First-principles data

* anti-Ruddlesden-Popper Ba4Sb2O [I4/mmm, tetragonal]: r2SCAN+rVV10 percent expansion of the a axis for 1% volume expansion 0.31, percent expansion of the c axis for 1% volume expansion 0.39
* Ba1 Ge1 O6 Te1 [P-31c, trigonal], at a temperature of 600 K: DFT-r2SCAN third-order anharmonic force in classically sampled thermal configurations as a percent of the harmonic force 17, percentage contribution of four-phonon processes to the scattering of heat-carrying phonons 9, percent of lattice heat conduction due to interband phonon tunneling 9
* Fe2 Hf1 Ta1 [P4/mmm, tetragonal]: DFT-r2SCAN CIELAB lightness L* 78, CIELAB a* 0.00, b* 1, CIE 1976 a,b chroma 1
* Ca1 Cu1 S2 Sn1 [P4/nmm, tetragonal]: DFT-r2SCAN total magnetic moment per atom 0.0 Bohr magnetons per atom
* Ag2 Ba1 O4 [I41/a, tetragonal], at a temperature of 300 K: DFT-r2SCAN frequency ω at which the normalized cumulative κ_L reaches 50% 48 cm-1, frequency ω at which the normalized cumulative κ_L reaches 90% 112 cm-1
* Au2 Ba2 In1 [P4/mbm, tetragonal]: DFT-r2SCAN reflectivity at 450 nm 43 %, reflectivity at 550 nm 45 %, reflectivity at 633 nm 45 %, reflectivity at 650 nm 48 %
* Ca1 H1 I1 O1 [C2/m, monoclinic]: r2SCAN+rVV10 C11 37.9 GPa, C12 23.4 GPa, C13 20.6 GPa, C22 72.1 GPa, C23 20.9 GPa, C33 52.4 GPa
* Al1 Ca2 O6 Pt1 [P21/c, monoclinic], at a temperature of 300 K: DFT-r2SCAN (remark: metallic, and in good metals electrons carry most of the heat; the lattice part leaves out scattering by electrons, so may be too high) grain-interior phonon thermal conductivity parallel to a at 100 nm grain size 4.8 W m-1 K-1, b-axis lattice thermal conductivity of a single 100 nm grain 5.1 W m-1 K-1, κ_L ∥ c (within one 100 nm grain) 5.4 W m-1 K-1
* Ga4 O9 Sr3 [P-1, triclinic], holes: r2SCAN with spin–orbit coupling (remark: The holes are so heavy that they may hop rather than move in bands, which the calculation assumes) 900 K Seebeck coefficient when doped to 1e+18 carriers per cubic centimeter 833 uV/K, 900 K Seebeck coefficient when doped to 1e+19 carriers per cubic centimeter 635 uV/K, 900 K Seebeck coefficient when doped to 1e+20 carriers per cubic centimeter 437 uV/K, 900 K Seebeck coefficient when doped to 1e+21 carriers per cubic centimeter 242 uV/K
* As1 Li1 Sr1 [P4/nmm, tetragonal]: DFT (LDA) C13 32.34 GPa, C33 65.05 GPa, C44 34.52 GPa, Poisson's ratio (Hill) 0.215, speed of sound (longitudinal, polycrystalline) 4.672 km/s, polycrystalline transverse sound velocity 2.814 km/s
* MnTaO4 [C2/m], at 600 K: r2SCAN+U phonon thermal conductivity along the a axis 2.5 W m-1 K-1, lattice thermal conductivity along [010] 5.0 W m-1 K-1, κ_L along c 3.8 W m-1 K-1
* B4 Ca2 Ni2 Rh3 [Fmmm, orthorhombic]: DFT-r2SCAN formation energy -0.6 eV/atom
* Ag2NiF8 [P21/c]: r2SCAN+U B/G ratio 1.89, longitudinal wave velocity 3.59 km/s, transverse sound velocity 2.00 km/s, mean sound velocity v_m 2.23 km/s, Debye temperature 281 K, amorphous limit of the lattice thermal conductivity 0.76 W m-1 K-1
* Ag1 Ge1 Te2 [Pmn21, orthorhombic]: r2SCAN+rVV10 reflectivity at 450 nm 35 %, reflectivity at 550 nm 37 %, reflectivity at 633 nm 38 %, reflectivity at 650 nm 38 %
* Ta2O5 [Cmmm]: DFT-r2SCAN volume per atom 14 Å³/atom; vs experiment: Ta2O5 (Pmmm): volume = 12.73 Å³/atom (diffraction)
* Ir1 Sr1 Zn3 [C2/m, monoclinic]: DFT-r2SCAN electric field gradient V_zz at Sr -5.74 ×10²¹ V/m², EFG asymmetry parameter η at the Sr site 0.34, abs(C_Q) for Sr 42.4 MHz, position of the highest-frequency peak in the strontium NQR spectrum 6.99 MHz
* Cu2 F9 Fe1 [P-3m1, trigonal]: r2SCAN+U CBM effective mass 2.00 m_0
* Bi2ScInO6 [R3]: r2SCAN shifted to the HSE06 gap with spin–orbit coupling refractive index perpendicular to the c axis at 589 nm 2.38, n_c(589 nm) 2.29
* Pu1 Rh3 [Pm-3m, cubic]: DFT-r2SCAN density 14.2 g cm⁻³
* Ag8 Al5 F28 K2 Mn1 [P4/m, tetragonal], (001) surface, slab: large: the study of adsorption in HSE06 (starting from r2SCAN+rVV10's structures) (remark: on one of two sides that nearly tie) E_ads of CO (HSE06) -0.75 eV
* Au8 Mg2 Zn1 [Immm, orthorhombic]: DFT-r2SCAN reflectivity at 450 nm 64 %, reflectivity at 550 nm 75 %, reflectivity at 633 nm 83 %, reflectivity at 650 nm 84 %
* C2H5O3Re [P21/c, monoclinic], at 6 gigapascals: rVV10 CBM effective mass 2.57 m_0
* monoclinic HfO2 (10-1) on SrGd2O4 (001): r2SCAN+rVV10 work of separation 1.74 J m-2, shortest nearest-neighbor distance across the interface 2.04 Å, interface dipole Δ 1.19 eV
* Ag2 F8 Ni3 [C2/m, monoclinic]: r2SCAN+U shifted to the HSE06 gap refractive index extrapolated to infinite wavelength 1.57, high-frequency dielectric constant 2.46, n at 589 nm 1.58, long-wavelength birefringence 0.009, birefringence (λ = 589 nm) 0.009, ν_d 55
* Au3 Ge1 La2 Zn4 [P-4m2, tetragonal]: DFT-r2SCAN electronic density of states at the Fermi level N(E_F) 0.64 per eV per atom
* Al1 H1 Li1 O5 P1 [P-1, triclinic]: RPBE (remark: of the electrons alone, at long wavelengths) optical index n 1.65, birefringence Δn 0.0314; vs experiment: refractive index = 1.629 (at 589 nm, middle principal value)
* Cd4 S1 Se3 [Pmn21, orthorhombic], Eu-on-Cd substitution (Eu(Cd)), 4b lattice site, (x, y, z) = (0.24, 0.67, 0.0), growth limit where this defect forms most easily: r2SCAN+rVV10 with HSE06 band edges defect formation energy E^f for a mid-gap Fermi level 1.16 eV
* Cs3 O7 Pu2 [I4/mmm, tetragonal]: DFT-r2SCAN bandgap calculated with spin–orbit coupling (SOC) 0.00 eV
* Ca1 Y5 Zn6 [Cmmm, orthorhombic]: DFT-r2SCAN imaginary dielectric function ε_2 (interband only) at 0.5 eV 36, imaginary dielectric function ε_2 (interband only) at 0.75 eV 19, imaginary dielectric function ε_2 (interband only) at 1 eV 13, imaginary dielectric function ε_2 (interband only) at 1.25 eV 13, imaginary dielectric function ε_2 (interband only) at 1.5 eV 16, imaginary dielectric function ε_2 (interband only) at 2 eV 17
* As3 Si1 Te4 Y8 [R-3m, rhombohedral]: r2SCAN+rVV10 band center ε_4p − E_F of occupied As states -3.25 eV, Te 5s electron count per atom (filled states) 1.6, band center ε_5s − E_F of occupied Te states -12.44 eV, Te 5p electron count per atom (filled states) 4.6, band center ε_5p − E_F of occupied Te states -4.07 eV
* YScNiZn [F-43m]: DFT-r2SCAN (remark: metallic, and in good metals electrons carry most of the heat) B/G ratio 3.26, longitudinal wave velocity 4.59 km/s, transverse sound velocity 2.14 km/s, mean sound velocity v_m 2.41 km/s, Debye temperature 270 K, amorphous limit of the lattice thermal conductivity 0.70 W m-1 K-1
* B2 Co1 O6 Si1 [R-3, rhombohedral]: r2SCAN+U modulus of rigidity 111 GPa, Young's modulus 280 GPa, Poisson ratio (ν) 0.26, density 4.12 g cm⁻³, bulk modulus −V(∂P/∂V) 188 GPa, universal anisotropy factor A_U 1.2